Crystal	Symmetry	Case	Functional	Remark	Result	observed
PdCrSbO6	P42nm	-	r2SCAN+U	-	rms displacement of O along c at 298 K 0.059 Å; square root of the mean-square displacement (MSD) of O along an axis normal to c at 298 K 0.082 Å	-
monoclinic HfMo2O8	C2/c	substitutional aluminum impurity at the hafnium site	r2SCAN with HSE06 band edges	-	E_CBM - E(+3/+2) 4.15 eV; E(+2/+1) - E_VBM 1.16 eV; E_CBM - E(+2/+1) 3.22 eV; E(+1/-1) - E_VBM 1.42 eV; E_CBM - E(+1/-1) 2.96 eV	-
cubic sodium tungsten bronze (NaWO3)	-	-	r2SCAN+U	-	closest W–O contact distance 1.94 Å; closest Na–O contact distance 2.75 Å	-
V6CrRu5	Immm	-	LDA	-	near-Fermi-level density of states (DOS, window half-width ≈ 0.4 eV) 1.193 states/eV per atom	-
β-NiC2O4	-	-	LDA	-	largest on-site spin moment 1.508 μ_B	-
SrMg3Pt2	C2/m	-	r2SCAN	-	hyperbolic window width 0.00 eV; average interband ε₂ between 800 and 2500 nm 43	-
GaN covered by a-La0.6Si0.4O1.7	-	-	r2SCAN	a learned potential made the glass	density of the dielectric 4.930 g cm⁻³; optical permittivity of the dielectric 3.391	-
TeCl4	C2/c	-	r2SCANh	-	calculated E_g (direct) 4.02 eV	-
RbHS	Cmcm	-	PBEsol	-	V/N 24.8 A^3/atom	-
BaEuCu2Te2F2	P4mm	-	r2SCAN	-	magnitude of the Eu spin magnetic moment with spin-orbit coupling 6.74 μ_B	-
GdY2SbO7	Cmcm	-	HSE06	-	calculated band gap E_g 4.88 eV	GdY2SbO7 (pyrochlore, Fd-3m): optical gap = 2.44 eV
Cs3NaIrO6	R-3c	-	r2SCAN shifted to the HSE06 gap	-	calculated absorption onset relative to the band gap 0.06 eV; photon energy hν at the 10 per micron onset of direct absorption 1.68 eV; direct optical absorption coefficient α at λ = 589 nm 1.2 per μm; theoretical maximum power conversion efficiency of a 0.5 μm thick solar cell from direct absorption 25.9 %	-
PtAl4Ge	-	(101)-cut slab, about 14 Å thick (on the ordered crystal's own axes), with In for the outermost Al	HSE06	-	E_vac − E_F 4.06 eV	-
Cu2ZnPbO4	C2/m	-	PET-MAD-S 1.6 (machine-learned potential)	-	bulk modulus 121 GPa	-
UFe4Al8	I4/mmm	-	r2SCAN	-	occupation n_3p per Al atom 2.2; E_F-referenced center of mass of the occupied Al 3p partial DOS -3.74 eV	-
SnSeS	Pmn21	-	r2SCAN+rVV10	-	electron effective mass along the b axis 0.31 m_e; effective electron mass in the a direction 0.41 m_e; conduction-band effective mass along c 0.51 m_e	-
amorphous Zr0.63Al0.22Cu0.15	-	-	r2SCAN	a learned potential made the glass; this method failed its lab check	total thermal conductivity κ_tot at 100 K 1.83 W/mK; total thermal conductivity κ_tot at 150 K 2.59 W/mK; total thermal conductivity κ_tot at 200 K 3.32 W/mK; total thermal conductivity κ_tot at 250 K 4.03 W/mK; total thermal conductivity κ_tot at 400 K 6.14 W/mK; total thermal conductivity κ_tot at 500 K 7.58 W/mK	-
perovskite CaZrS3	Pnma	-	r2SCAN	-	absolute value of the nuclear quadrupole coupling constant of zirconium 8.02 MHz; frequency of the uppermost Zr NQR line 2.20 MHz	-
orthorhombic AuSn4(010)/monoclinic ZrO2(11-1) interface	-	-	r2SCAN+rVV10	this method failed a lab check: work of separation	work of separation W_sep 0.570 J m-2	-
ZrAuAl	P63/mmc	-	HSEsol	-	min. optical phonon freq. at Γ (imag. as negative) -125.8 cm⁻¹	-
LuAu2	P6/mmm	-	PET-OMat-S (machine-learned potential)	-	V/N 21.1 A^3/atom	-
Mo2TcSe4	P-1	-	r2SCAN+rVV10	-	V/N 21.4 A^3/atom	-
InSiS3	C2/m	substitutional oxygen impurity at the sulfur site, site 4i at 0.31 0 0.11, in the growth that favours it most	r2SCAN+rVV10 with HSE06 band edges	further charges may be stable	defect formation energy at mid-gap 1.06 eV	-
β-Mg2Si	-	start: r²SCAN	GW (G0W0 from r2SCAN)	-	calculated band gap E_g 0.78 eV	band gap = 0.77 eV (extrapolated to 0 K)